First-principles data

monoclinic Cl6PuSc2 in C2/m, #12 was studied in r2SCAN+rVV10, where its Sc spin moment magnitude (with SOC) equals 0.48 Bohr magnetons and its Pu spin moment magnitude (with SOC) equals 4.99 Bohr magnetons. tetragonal Pd2ScZr in P4/mmm, #123 was studied in r²SCAN, where its energy width ΔE of the hyperbolic window equals 0.00 eV and its interband ε2 averaged over 800–2500 nm equals 22. the MoP(10-10)/V3S(110) interface was studied in r2SCAN+rVV10, where its separation work equals 3.72 J/m2, its shortest nearest-neighbor distance across the interface equals 2.36 Å and its contact potential difference Φ(film) − Φ(substrate) equals 1.84 eV. Li3PO4 in Pnma was studied in r²SCAN, where its atomic volume equals 10 Å3/atom. In the lab, it shows a volume of 9.85 Å³/atom (diffraction). Within HSE, trigonal FeK3Np2O9 in P-3m1, #164 is found to have a calculated E_gap of 3.2 eV. tetragonal Fe3Rh2 in I4/mmm, #139 was studied in GGA-PBEsol, where its atomic volume equals 13 Å3/atom. Within r²SCAN, the monoclinic Cu4Dy4K2Se9 (20-1) surface in C2/m, #12 is found to have a surface energy per unit area of 0.4 J/m2. Cu3MgV4O14 in P1 was studied in HSE, where its calculated minimum direct energy gap equals 3.66 eV.